DFT results

| crystal | space group | case | method | computed band gap [eV] | observed |
|---|---|---|---|---|---|
| K2OsBr6 (potassium osmium bromide) | Fm-3m, #225 | -2% uniaxial strain parallel to [001] | RPBE | 0.00 | - |
| Si2GeSn | Pmma | - | LDA | 0.00 | - |
| chalcopyrite InLiTe2 | I-42d, #122 | - | DD-r²SCANH with spin-orbit coupling | 2.43 | band gap 1.5 eV (tetragonal, direct) |
| cubic CdSe | F-43m, #216 | ε = -2.4% along [001], all other strain components zero | HSE06@PBE | 1.38 | unstrained CdSe (sphalerite, F-43m): band gap 1.7 eV (300 K, direct) |
| F2LiMnO | Cc, #9 | - | r²SCAN | 1.46 | - |
| Sc-Re-Ag compound Sc2ReAg2 | I4/mmm, #139 | - | r²SCAN | 0.00 | - |
| RaGe3 (radium germanide) | P6_3/mmc, #194 | - | r²SCAN | 0.00 | - |
| PbPt2O6 (lead platinum oxide) | P-31m, #162 | - | r²SCAN+rVV10 | 1.57 | - |
| LuHf2TaO8 (lutetium hafnium tantalum oxide) | P1, #1 | spin polarisation off | r²SCANh | 4.98 | - |
| MoSe4Te4W3 | P3m1, #156 | under biaxial strain of -2% in the (0001) plane | SCAN | 0.58 | - |
| As2O6Pb | P-31m, #162 | in the unit cell of HgAs2O6 | PBEsol | 1.74 | - |
| Na5TaO5 | C2/c | - | HSE06 | 4.11 | - |
| ZnMoO4 (zinc molybdenum oxide) | F-43m, #216 | - | HSE06 | 6.05 | ZnMoO4 (P2/c): band gap 3.17 eV (powder, diffuse reflectance) |
| hexagonal In2S4Zn | P6_3mc, #186 | - | HSE06+D3 | 1.23 | band gap 2.4 eV (hexagonal, powder, UV-vis diffuse reflectance) |
| GeSi | P-6m2, #187 | under biaxial strain of +2.4% in the (0001) plane | PBE0 | 1.38 | Si0.5Ge0.5 (alloy, amorphous): optical gap 1.45 eV (film, hydrogenated a-Si,Ge:H, about 50 at.% Ge, glow discharge, Tauc plot) |
| hexagonal La2O2S | P-3m1, #164 | - | r²SCAN | 3.39 | - |
| AcPtP (actinium platinum phosphide) | P6_3/mmc, #194 | - | HSE06 | 0.00 | - |
| PSbSe3 | R3m, #160 | start: r²SCAN | GW (G₀W₀@r²SCAN) | 0.70 | - |
| Mg-Au compound Mg3Au | P6_3/mmc, #194 | - | r²SCAN | 0.00 | - |
| HfOS | P4/nmm, #129 | - | HSE06 | 1.99 | - |
| In2SSb6Se6Te5 | - | 2D slab | HSEsol | 0.89 | - |
| YbPtSn | P-62m | - | r²SCAN | 0.00 | - |
| Tl2TiF6 (thallium titanium fluoride) | P-3m1, #164 | - | r²SCAN+rVV10 | 3.91 | - |
| CuGa2SbTe2 | I-4m2, #119 | - | r²SCAN | 0.10 | - |